{"formula": "ScPtZn", "sg": "Cmcm, No. 63", "xc": "DFT (r2SCAN)", "calculated energy gap including spin-orbit interaction [eV]": 0.00}
{"formula": "NbVPd6", "sg": "P4/mmm", "xc": "DFT (r2SCAN)", "cell volume per atom [Å³ per atom]": 15.1}
{"formula": "ScMn3Ge2", "sg": "P6_3/mmc, No. 194", "xc": "DFT (r2SCAN)", "wavelength of the dip in reflectivity [nm]": 410, "reflectance at the dip [%]": 39}
{"formula": "Sr2Zn3Sn", "sg": "Fmmm", "xc": "DFT (r2SCAN)", "C11 [GPa]": 36.9, "C12 [GPa]": 29.5, "C13 [GPa]": 30.4, "C22 [GPa]": 93.2, "C23 [GPa]": 23.0, "C33 [GPa]": 90.3}
{"formula": "Eu2PdSi3", "sg": "P6/mmm", "xc": "DFT (r2SCAN)", "abs. cross section per particle volume (small sphere in water, 400–700 nm) [μm²/μm³]": 14, "abs. cross section per particle volume (small sphere in water, 700–1350 nm) [μm²/μm³]": 8.5}
{"formula": "K2PdC2", "sg": "P-3m1", "experimental value": "smallest direct gap 2.55 eV (powder, diffuse reflectance)", "xc": "DFT (r2SCAN)", "calculated direct gap E_g^dir [eV]": 1.60}
{"formula": "TaFe2Ru", "sg": "P4mm, No. 99", "xc": "DFT (r2SCAN)", "real part of the relative permittivity at 633 nm": 5.1, "absorptive part ε_2 of the complex permittivity for 633 nm light": 33}
{"formula": "Ca3USc2P6", "sg": "C2/m", "xc": "DFT (r2SCAN)", "E(VB) − E(VB−1) [eV]": 0.00}